DFT results

Formula & Space group & Case & observed & Functional & Result \\
\hline
Sc4N3S & R-3m, rhombohedral & pH: 7 & - & a Pourbaix diagram (r²SCAN, with tabulated energies of ions and oxides) & energy above the Pourbaix hull at pH = 7 and E = 1.23 V 3.80 eV/atom; atomic fraction lost to dissolution or gas evolution at pH 7 and 1.23 V (excluding O and H) 50 %; V(O-containing solid products)/V(parent) at pH 7, E = 1.23 V 1.2 \\
MoO3 & Ama2 & (010) surface & MoO3 (Pnma): surface ionisation energy = 9.5 eV, surface electron affinity = 6.4 eV & r²SCAN+rVV10 & VBM depth below vacuum (semi-local functional) 8.77 eV; surface χ (semilocal DFT) 6.93 eV \\
LiAlW2O8 & P-4m2, tetragonal & - & - & r2SCAN & mass density 5.82 g/cc; signed distance to the hull of all other phases (positive above) 125 meV/atom; cohesive energy (E_coh) 6.10 eV/atom \\
Cs2KAu3Sb2 & R-3m, rhombohedral & - & - & r²SCAN+rVV10 & mass density 6.77 g/cc; cohesive energy (E_coh) 2.93 eV/atom \\